Simulation summary

DFT (r2SCAN) predicts that HfZr₁₄Ti (Amm2) has a volume of 23.0 Å³ per atom.
DFT (PBEsol) predicts that HfPtAg (I4mm) has a lowest optical phonon at the zone centre (negative if imaginary) of 117.4 cm⁻¹.
HSE06 with spin–orbit coupling gives BaSrMgAs₂ (Cmc2₁) a undoped conductivity over relaxation time (a, 900 K) of 0.0012 ×10¹⁸ per Ω m s, a undoped conductivity over relaxation time (b, 900 K) of 0.00029 ×10¹⁸ per Ω m s and a undoped conductivity over relaxation time (c, 900 K) of 0.00053 ×10¹⁸ per Ω m s.
DFT (r2SCAN) predicts that LaTeF (P-6m2) has a bulk modulus of 74 GPa.
DFT (r2SCAN) predicts that CeSi₂ (I4₁/amd) has a magnetisation of 0.17 T and a spin polarisation at Fermi level of 14 %.
DFT (r2SCAN) gives Ca₂Pd₁₂Si₇ (P-3) a states at the Fermi level per eV per atom of its element (Ca 3d) of 0.43, a states at the Fermi level per eV per atom of its element (Pd 4d) of 0.20 and a states at the Fermi level per eV per atom of its element (Si 3p) of 0.37.
hybrid DFT (HSE06) predicts that KLi₂F₃ (Immm) (+1.6% (010) biaxial strain) has a volume of 11.8 Å³ per atom.
r²SCAN shifted to the HSE06 gap gives brannerite-type MgV₂O₆ a refractive index at long wavelengths of 2.21, an electronic permittivity of 4.89, a refractive index at 589 nm of 2.30, a birefringence at long wavelengths of 0.244, a birefringence at 589 nm of 0.278 and a Abbe number of 18.
DFT (r2SCAN) gives the (0 0 1) face of K₃PdH₃ (P4₂/mnm) a surface energy of 0.37 J/m².
HSE06+D3 predicts that C₁₄H₆Mn₂O₆ (P-1) (at a pressure of 6 GPa) has a lattice constant a of 6.111 Å, a lattice constant b of 6.224 Å, a lattice constant c of 7.844 Å, a density of 2.370 g/cm³, a mean distance to the nearest neighbour of 1.178 Å and a shortest distance from H to its first shell of neighbours of 1.068 Å. In the lab, C14H6Mn2O6 (P-1) shows a = 6.764, b = 6.99, c = 8.232 Å (single crystal, 150 K, single-crystal X-ray diffraction, on the paper's own axes).
DFT (r2SCAN) gives Pd₃ScO₆ (Cmmm) a resistivity times mean free path along worst axis of 109 ×10⁻¹⁶ Ω m².
DFT (r2SCAN) predicts that MgZnSi₂P₄ (I-4) has an electronic permittivity of 8.62, an ionic permittivity of 2.11, a refractive index of 2.94, a birefringence of 0.019, a reflectance below the gap of 0.242 and an electronic polarisability of 27.3 Å³ per formula unit.
r²SCAN+D3(BJ) gives a S_N center (site 3 of 4) in Y₃Sc₄N₇ (Immm) (1 out of 14) a calculated widest gap near the Fermi level of 0.534 eV and a calculated gap between filled and empty levels of 0.000 eV.
r²SCAN+rVV10 gives a cubic Li(110)/cubic YRh₂(110) junction a work of separation of 2.30 J/m², a shortest distance across of 2.35 Å and a contact potential of -0.976 eV.
DFT (PBEsol) predicts that the (11-20) face of CsAuF₆ (R-3m) (film thickness 8.1 Å) has a surface energy of 0.06 J/m².
r²SCAN with HSE06 band edges predicts that Ru vacancy in arsenopyrite-type RuSbTe (P21/c) (remark: further charges may be stable) has a zero phonon line (electron capture at charge +1) of 0.56 eV, a relaxation energy (electron capture at charge +1) of 0.08 eV, an emission peak if radiative (electron capture at charge +1) of 0.47 eV and an emission width at 300 K (electron capture at charge +1) of 0.15 eV.